r2SCAN gives Ba4ZrOs3O12 in #166 a V/N of 14.2 Å³/atom. HSE06 gives the La_Hf defect in ordered Hf0.5Zr0.5O2 in #7 (an ordered alloy) (remark: the host may rearrange around La_Hf(+2); shallow levels aren't counted) a highest stable charge state q_max of 2 e. PBEsol predicts that Mn2Mo in #194 has a V/N of 12.0 Å³/atom. r2SCAN predicts that Ti2Nb2Re2HgBi in #63 has a volumetric mass density of 11.64 g/cc, a cohesion energy of 5.26 eV atom⁻¹ and an electronic DOS g(EF) of 0.577 per eV per atom. PBEsol predicts that Pb4SSeTe2 in #156 (on the lattice of Hg4SSeTe2) (remark: without LO-TO splitting) has a highest-frequency Γ mode without LO–TO splitting of 254 1/cm. r²SCAN+rVV10 gives F-43m BP(110) on P42/mnm MgF2(110) a work of separation per unit area of 0.20 J/m², a shortest interatomic distance across the interface of 1.58 Å and an interfacial dipole shift of 0.83 eV. vdW-DF3-opt2 gives C7NH3S in #1 (remark: doubtful: this method may have relaxed the cell to another structure than the given one) a V/N of 10.7 Å³/atom. In experiments on it, the volume is 10.49 Å³/atom (diffraction). PBEsol predicts that AuNi2 in #139 has a ΔEf of 0.11 eV atom⁻¹. r2SCAN predicts that La2Ir2Ga in #71 has a wavelength of the reflectance dip of 540 nm and a reflectivity at the dip wavelength of 44 %. HSE06 predicts that Na4Sr2SiP4 in #9 has a computed direct band gap of 1.64 eV and a computed Eg^SOC of 1.63 eV. r²SCAN shifted to the HSE06 gap predicts that Ca2AlF8 in C2/m has a computed excess of the optical onset over the energy gap of 0.03 eV, an E_onset (direct absorption, α = 10/μm) of 1.99 eV and an ideal PCE at 0.5 μm absorber thickness (direct transitions only) of 23.3 %. r2SCAN predicts that W2MoAl in #131 has a ρλ figure of merit along the worst transport axis of 15.2 ×10⁻¹⁶ Ω m². HSE06 + SOC predicts that conduction electrons in Cu2CdGeTe2S2 in #5 has a maximum power factor divided by relaxation time at 300 K with a Seebeck coefficient magnitude of at least 100 μV/K of 1.4 ×10¹⁰ W/(m K² s) and a maximum power factor divided by relaxation time at 600 K with a Seebeck coefficient magnitude of at least 100 μV/K of 13 ×10¹⁰ W/(m K² s). PBEsol gives the Li_Ca defect in pyrochlore Ca2Ru2O7 (1 in 8) a N(E) within ~0.4 eV of EF of 0.685 states/eV per atom. r2SCAN predicts that RaCmF5 in #15 has a V/N of 16.7 Å³/atom. r²SCAN+rVV10 predicts that cubic CaSe(100)/hexagonal YCuO2(11-20) has a work of separation per unit area of 0.983 J/m², a shortest interatomic distance across the interface of 2.48 Å and an interfacial dipole shift of 1.29 eV. PET-OMat-S (machine-learned potential) gives Ag2InGaTe4 in #121 (remark: without LO-TO splitting) a highest-frequency Γ mode without LO–TO splitting of 192 1/cm. r2SCAN gives Er2Ir2Al in #71 a shear modulus of 48 GPa and a Young modulus of 129 GPa. r2SCAN predicts that LaRhBN in P4/nmm has an electron–phonon mass-enhancement parameter λ of 0.29, a Σλ_ν/λ for the three lowest phonon branches (ν = 1–3) of 22 %, a superconducting transition temperature of 0.00 K, a Tc^aniso of 0.00 K, a γ (with electron-phonon mass enhancement) of 2.4 mJ/(K² mol of formula units) and an electronic density of states N(EF) for both spin directions of 0.20 per eV per atom. HSE06 predicts that the Hg_i defect in MgHg2S3 in #36 (remark: further charges may be stable) has an E(2+/+) - E_VBM of 1.70 eV, an E_CBM - E(2+/+) of 0.05 eV, an E(+/0) - E_VBM of 1.74 eV and an E_CBM - E(+/0) of 0.01 eV. r²SCAN+rVV10 predicts that Na4La3CeSe8 in R-3m has a depth of the other spin channel's band edge below the valence band maximum of 1.46 eV and a width of the fully spin-polarized energy window above the CBM of 0.05 eV. r2SCAN predicts that HfZr3P2 in I4mm has a ΔEf of -1.07 eV atom⁻¹. r2SCAN predicts that ZnB2O4 in #15 (at 300 K) has a phonon frequency below which 50% of the heat is carried of 112 1/cm and a phonon frequency below which 90% of the heat is carried of 514 1/cm. HSE06 predicts that the Sb 3d5/2 core level of ordered Sb2Se0.75S2.25 in #2 has a core-level binding energy referenced to the VBM of 525.81 eV.